Hf [Fm-3m]
functional: DFT (r2SCAN)
mean atomic volume: 22.4 Å³/atom
measured: Hf (P63/mmc): volume 22.38 Å³/atom (diffraction)

orthorhombic Rb2AgCdCl5 [Cmc2_1, No. 36]
functional: r2SCAN+rVV10
average electron effective mass: 0.45 m0

monoclinic C4H9ClO2S [P2_1/c, No. 14]
functional: r2SCAN+rVV10
bandgap pressure coefficient αP: -52.1 meV/GPa
calculated band-gap deformation potential dE_g/d ln V: 0.65 eV
calculated direct band gap deformation potential ∂Eg,dir/∂ln V: 0.63 eV
hydrostatic bulk modulus: 12.4 GPa

A15 Ti3Au
functional: revPBE
a-axis lattice constant: 5.141 Å
measured: a = 5.096 Å (A15, X-ray diffraction)

cubic Cs2KCrCl6 [Fm-3m, No. 225]
functional: r2SCAN+U+rVV10 shifted to the HSE06 gap
absorption threshold for vertical transitions at α = 10 μm⁻¹: 4.78 eV
589 nm absorption coefficient due to k-conserving transitions: 0.00 per μm
photovoltaic efficiency limit of a 0.5 μm film from direct optical transitions: 0.0 %

monoclinic RbCuIrBr6 [C2, No. 5]
functional: r2SCAN+rVV10 shifted to the HSE06 gap
real part of the refractive index for E ∥ b at 589 nm: 2.09
n(589 nm) at 13° from c: 1.96
refractive index n at 13° from [100] (λ = 589 nm): 2.20

tetragonal Er2Mg [I4/mmm, No. 139]
functional: DFT (r2SCAN)
stiffness coefficient c11: 73.7 GPa
stiffness coefficient c12: 23.3 GPa
stiffness coefficient c13: 38.9 GPa
stiffness coefficient c33: 50.6 GPa
stiffness coefficient c44: 47.1 GPa
stiffness coefficient c66: 29.8 GPa

Fe4GeAs3 [Pm]
functional: DFT (r2SCAN)
Fe 3d partial density of states at the Fermi level per eV per Fe atom: 0.77
Ge 4s partial density of states at the Fermi level per eV per Ge atom: 0.036
Ge 4p partial density of states at the Fermi level per eV per Ge atom: 0.16
As 4s partial density of states at the Fermi level per eV per As atom: 0.030
As 4p partial density of states at the Fermi level per eV per As atom: 0.14

monoclinic C11H18O4 [P2_1, No. 4]
functional: r2SCAN+rVV10
energy above hull (E_hull): 156 meV atom⁻¹
E_coh per atom: 4.52 eV atom⁻¹
density: 1.34 g/cm³

monoclinic MgBe3(CO3)4 [C2, No. 5]
functional: r2SCAN+rVV10
heat of formation: -2.10 eV atom⁻¹

orthorhombic Ti3Mo3Si4 [Amm2, No. 38]
functional: DFT (PBEsol)
K0: 198 GPa

cubic CuF [F-43m, No. 216]
functional: revPBE
calculated bandgap energy: 0.00 eV